According to DD-RSH-CAM, substitutional Ir on the Zn site (IrZn) in rhombohedral zinc indium gallium oxide (ZnInGaO4) [R3m] (remark: further charges may be stable) has an emission width at 300 K (electron capture at charge +3) of 0.78 eV.
At the HSE06 hybrid DFT level, rhombohedral rubidium sodium cerium sulfide (Rb3NaCe3S8) [R-3m] shows a computed least direct gap of 2.05 eV, a computed band gap with spin-orbit coupling of 1.88 eV and a computed least direct gap with spin-orbit coupling of 1.94 eV.
According to r2SCAN meta-GGA, monoclinic hafnium molybdenum tin sulfide (HfMoSn2S8) [C2/m] (biaxially strained by +1.5% in the (010) plane) has a volume of 23.6 Å³/atom.
At the HSE06 hybrid DFT level, monoclinic AgTaO2F2 [P21/m] shows an electronic permittivity of 3.28, a refractive index of 1.81, a birefringence of 0.217, a reflectance below the gap of 0.083 and an electronic polarisability of 8.91 Å³ per formula unit.
At the r2SCAN+rVV10 level, monoclinic rubidium potassium barium bromide (Rb3K2BaBr6) [C2/m] shows a nearest neighbours (Ba–Br) of 3.27 Å, a nearest neighbours (K–Br) of 3.28 Å and a nearest neighbours (Rb–Br) of 3.41 Å.
According to r2SCAN meta-GGA, cubic barium iridium zinc oxide (Ba2IrZnO6) [Fm-3m] (biaxially strained by +2% in the (001) plane) (remark: not the ground state) has a lowest optical phonon at the zone centre (negative if imaginary) of 95.87 cm⁻¹.
At the r2SCAN meta-GGA level, tetragonal bismuth copper oxide (Bi2CuO4) [P4/ncc] (for T = 300 K) shows a lattice thermal conductivity of 5.0 W/(m K), an isotopically pure lattice thermal conductivity of 5.0 W/(m K), a lattice thermal conductivity in 100 nm grains of 3.1 W/(m K), a lattice thermal diffusivity of 2.2 mm²/s, an isochoric heat capacity of 2.28 MJ/(m³ K) and a heat capacity weighted anharmonic linewidth percent of frequency of 2.5.
According to r2SCAN meta-GGA, ZnBe2N2 [R-3m] has a volume of 8.9 Å³/atom.
At the r2SCAN meta-GGA level, tetragonal AgCu2SbSe4 [I-42m] shows a sunlight absorbed by an opaque piece of 66 %, a daylight through a 10 nm film of 50 %, a width of hyperbolic range of 0.00 eV and a mean interband ε2 from 800 to 2500 nm of 13.
At the r2SCAN meta-GGA level, CaAgSn [P-6m2] shows an absorption of a small sphere in water (400 to 700 nm) of 16 μm²/μm³ and an absorption of a small sphere in water (700 to 1350 nm) of 4.3 μm²/μm³.
According to r2SCAN+U+rVV10, hexagonal thallium vanadium chloride (Tl5V3Cl12) [P-62m] has a shear modulus of 10.1 GPa, a Young's modulus of 27.1 GPa, a Poisson ratio of 0.34, a density of 5.01 g/cm³, a hydrostatic bulk modulus of 28.8 GPa and a universal anisotropy index of 1.4.
At the r2SCAN meta-GGA level, orthorhombic barium copper oxide (Ba2Cu3O5) [Cmmm] (for T = 300 K) shows a lattice thermal conductivity (a) of 7.0 W/(m K), a lattice thermal conductivity (b) of 4.9 W/(m K) and a lattice thermal conductivity (c) of 3.0 W/(m K).
According to GGA-PBEsol, chalcopyrite ZnGeAs2 [I-42d] (biaxially strained by +3% in the (100) plane) has a volume of 23.1 Å³/atom. When unstrained ZnGeAs2 (I-42d) is measured, the volume is 22.40 Å³/atom (diffraction).
At the r2SCAN meta-GGA level, Ga7P6As [R3m] shows a lowest optical phonon at the zone centre (negative if imaginary) of 44.38 cm⁻¹, a mean lattice thermal conductivity at 300 K of 48.35 W/(m K), a lattice thermal conductivity across the c axis at 300 K of 54.60 W/(m K), a lattice thermal conductivity along the c axis at 300 K of 35.85 W/(m K) and a mean lattice thermal conductivity at 300 K with a single isotope of each element of 50.89 W/(m K).
At the HSE06+D3(BJ) level, monoclinic Sb2STe2 [P2/m] (remark: doubtful: it includes the strain energy of another functional's geometry) shows a formation energy of -0.13 eV/atom.
According to r2SCAN+rVV10, monoclinic rubidium cadmium plutonium sulfide (Rb2CdPuS4) [P2/m] has a mean electron effective mass of 4.50 m_e.
According to r2SCAN+rVV10, triclinic Al(SO4)(OH)·3H2O [P-1] has an energy above hull of 0.0 meV/atom, a cohesive energy of 4.25 eV/atom and a density of 2.23 g/cm³. In experiments on it, the density is 2.11 g/cm³ (riotintoite, single crystal).
According to r2SCAN meta-GGA, tetragonal LaTiRh2Al intermetallic [I-4m2] has a plasma frequency of 3.37 eV, a rms Fermi velocity of 3.10 ×10⁵ m/s, a resistivity times mean free path of 14.2 ×10⁻¹⁶ Ω m², a lowest plasma frequency of 2.45 eV, a highest plasma frequency of 3.75 eV and a resistivity times mean free path along best axis of 11.9 ×10⁻¹⁶ Ω m².
At the GGA-PBEsol level, SnSi4C [Imm2] (at 4 GPa) shows a lowest optical phonon at the zone centre (negative if imaginary) of 77.00 cm⁻¹.
According to BEEF-vdW, substitutional Zn on the Fe site (ZnFe) in trigonal Sr3Fe3Si2SbO14 [P321] (site fraction 1/6) (remark: not the ground state) has a net spin moment of the cell of 22.03 μB and a largest spin moment on one atom of 3.929 μB.
At the r2SCAN meta-GGA level, orthorhombic CuHgSeCl [Pbam] shows a bulk modulus of 35 GPa.
At the r2SCAN+rVV10 level, tetragonal actinium carbide (AcC2) [I4/mmm] shows a density of 7.39 g/cm³, an energy above competing phases of 11 meV/atom, a cohesive energy of 6.68 eV/atom and a states at Fermi level of 0.32 per eV per atom.
According to HSE06 hybrid DFT, hexagonal barium silver phosphide (BaAgP) [P-6m2] (-1.5% [0001] uniaxial strain) has a computed smallest direct gap of 1.417 eV, an energy relative to the unstrained cell of 1.651 meV/atom and a uniaxial stress, positive in tension of -1.295 GPa.
At the r2SCAN meta-GGA level, hexagonal Zr3NiIrAuAl3 [P-6] shows a states at the Fermi level of 0.25 per eV per atom.
According to a dielectric-dependent hybrid + spin-orbit coupling, the interface of BaSnO3 with KTaO3 on a (001) PrScO3 substrate (remark: this method failed a lab check: barrier for electrons) has an electron barrier from the first layer into the second of 0.549 eV.
At the r2SCAN+rVV10 with HSE06 band edges level, a H interstitial (H_i) in chalcopyrite MgGeSb2 (defect formation energy minimized over growth conditions) shows a formation energy with Fermi level in mid gap of 1.66 eV.
According to r2SCAN meta-GGA, tetragonal lanthanum gold gallium germanide (La2Au4GaGe3) [P-4m2] has a computed band gap of 0.00 eV.
According to GGA-PBEsol, orthorhombic Ba5In4Te4S7 [Imm2] has a volume of 30.8 Å³/atom. Experimentally, it has a volume of 31.43 Å³/atom (293 K, diffraction).
According to DFT-LDA, a (100)-oriented orthorhombic ordered InP0.5As0.5 surface [Pmn21] (t_film = 4.2 Å) has a computed smallest direct gap of 1.694 eV.
According to r2SCAN meta-GGA, the (100) facet of orthorhombic cobalt rhodium arsenide (CoRhAs) [Pnma] (terminated by Rh over Co) has an outer atoms move out from slab middle (Rh) of -0.27 Å.
According to r2SCAN + spin-orbit coupling, Pb7Br2F12 [P-6] has a valence spin splitting of 0.00 meV and a conduction spin splitting of 260 meV.
According to r2SCAN+rVV10, cubic NbN(100) with a cubic Mo3Ga(100) overlayer has a work of separation of 2.84 J/m², a shortest distance across of 2.10 Å and a contact potential of 0.976 eV.